{"formula": "Ca2ScPt7Si3", "sg": "I-4m2, no. 119", "xc": "r2SCAN", "elastic modulus c11 [GPa]": 219, "elastic modulus c12 [GPa]": 125, "elastic modulus c13 [GPa]": 117, "elastic modulus c33 [GPa]": 223, "elastic modulus c44 [GPa]": 56.4, "elastic modulus c66 [GPa]": 75.7}
{"formula": "TaNb2O6", "sg": "P42/mnm", "xc": "r2SCAN", "absorptive part of the interband relative permittivity at 3 eV": 0.41, "absorptive part of the interband relative permittivity at 5 eV": 5.1}
{"formula": "La2TiRh3As4", "sg": "P-4m2, no. 115", "xc": "r2SCAN", "cell volume per atom [Å³/atom]": 19.1}
{"formula": "CsKPdH2", "sg": "I4mm", "xc": "r2SCAN", "E_hull [meV/atom]": 28, "cohesive energy per atom [eV atom⁻¹]": 2.35, "calculated density [g/cm3]": 3.78}
{"formula": "Y10Mn13C18", "sg": "I-43m, no. 217", "xc": "r2SCAN", "Y RMS displacement per axis at 0 K [Å]": 0.034, "Mn RMS displacement per axis at 0 K [Å]": 0.038, "C RMS displacement per axis at 0 K [Å]": 0.055}
{"formula": "P4/nmm NaMgAs(001) on P-3m1 HfS2(0001)", "xc": "r2SCAN+rVV10 with HSE06 band edges", "valence band lineup (film measured from the substrate) [eV]": 1.44, "conduction band lineup (film measured from the substrate) [eV]": 1.35}
{"formula": "LaMgNiFeO6", "sg": "Pc", "xc": "r2SCAN+U", "main component V_zz of the EFG tensor at Fe [×10²¹ V/m²]": -0.75, "EFG asymmetry (Fe)": 0.47}
{"formula": "zinc blende gallium antimonide", "case": "Pt_i migration, charge state 0", "xc": "HSE06", "migration energy for three-dimensional diffusion [eV]": 0.53}
{"formula": "LaPdCuGe2", "sg": "P4/nmm, no. 129", "xc": "r2SCAN", "absorptive part of the interband relative permittivity at 3 eV": 12, "absorptive part of the interband relative permittivity at 5 eV": 7.3}
{"formula": "I4mm BaSrTi2O6(110) [perovskite (100)] on Fm-3m BaO(100)", "xc": "r2SCAN+rVV10", "work of separation [J/m^2]": 2.97, "smallest cross-interface atomic separation [Å]": 1.98, "interfacial dipole [eV]": 3.02}
{"formula": "Cu4Zn4Al", "sg": "I4/mmm, no. 139", "case": "Hg_Zn defect, 1/12 substitution", "xc": "SCAN+rVV10", "remark": "doubtful: it includes the strain energy of another functional's geometry", "substitutional energy [eV]": 0.85}
{"formula": "KFeO2", "sg": "Pbca", "xc": "B3LYP", "cell volume per atom [Å³/atom]": 16.2, "lab value": "volume 15.55 Å³/atom (diffraction)"}
{"formula": "CsLa3F10", "sg": "Fm-3m, no. 225", "xc": "r2SCAN", "elastic modulus c11 [GPa]": 113, "elastic modulus c12 [GPa]": 56.9, "elastic modulus c44 [GPa]": 36.5}
{"formula": "AgInP2Se6", "sg": "P-31c, no. 163", "case": "electrons", "xc": "HSE06+SOC", "thermoelectric power (TEP) at 900 K with doping of 1e+18 per cubic centimetre [μV K⁻¹]": -448, "thermoelectric power (TEP) at 900 K with doping of 1e+19 per cubic centimetre [μV K⁻¹]": -256, "thermoelectric power (TEP) at 900 K with doping of 1e+20 per cubic centimetre [μV K⁻¹]": -108}
{"formula": "Th2B2C3", "sg": "Pnnm, no. 58", "xc": "HSE06+SOC", "undoped thermopower S at 600 K with relaxation time inversely proportional to the DOS [μV K⁻¹]": -19, "undoped thermopower S at 900 K with relaxation time inversely proportional to the DOS [μV K⁻¹]": -25}
{"formula": "AgBi2InS5", "sg": "Cmc2_1, no. 36", "case": "Ag_Bi defect, 4a site, fractional coordinates 0, 0.35, 0.28, growth limit where the defect forms most readily", "xc": "r2SCAN with HSE06 band edges", "remark": "further charges may be stable", "defect formation energy at the valence band maximum (q = 0) [eV]": 1.20, "defect formation energy at the valence band maximum (q = -2) [eV]": 2.23, "defect formation energy at the valence band maximum (q = -4) [eV]": 6.23}